Calculated properties

[HSE06] Pu3BaCs2O12 (space group P-1): calculated electronic band gap = 2.7 eV
[HSEsol] Sc23MoSe24S24 (space group P1): calculated electronic band gap = 1.9 eV
[HSE06] LiSO3F (lithium fluorosulfate) (space group C2/m): calculated electronic band gap = 8.2 eV
[HSE06] Sc6TeO12 (space group R-3): calculated electronic band gap = 5.4 eV
[r2SCAN+rVV10] Tl3AgS2 (space group C2/m): calculated electronic band gap = 0.9 eV
[HSE06] C10H8BrNO3 (space group P21): calculated electronic band gap = 3.8 eV
[r2SCAN+SOC] ordered LaPdZn0.5Hg0.5Ga2 (space group C222): calculated electronic band gap = 0.0 eV
[HSE06] In2Ir2La (space group I4/mmm): calculated electronic band gap = 0.0 eV
[AM05] VCr2MgB4 (space group Pmmm): calculated electronic band gap = 0.0 eV
[HSE06] 2H-copper(I) aluminate: calculated electronic band gap = 3.5 eV
[HSE06] Co5IrTe12 (space group C2/m): calculated electronic band gap = 0.0 eV
[GW (G0W0@HSE06)] trirutile magnesium bismuthate: calculated electronic band gap = 1.6 eV; vs experiment: band gap 1.66 eV (trirutile, powder, UV-Vis diffuse reflectance)
[r2SCAN+SOC] CMn2 (space group P-3m1): calculated electronic band gap = 0.0 eV
[r²SCAN] Ni3Sr2Sb4 (space group P-4m2): calculated electronic band gap = 0.0 eV
[HSE06] In3Pd4Co (space group P2/m), ε_biax = +1.6% in the (001) plane, all other strains zero: calculated electronic band gap = 0.0 eV
[HSE06+D3] ordered Ga0.875Al0.125Se0.625S0.375 (space group P3m1), (0001) plane strained biaxially by +2.25%: calculated electronic band gap = 1.7 eV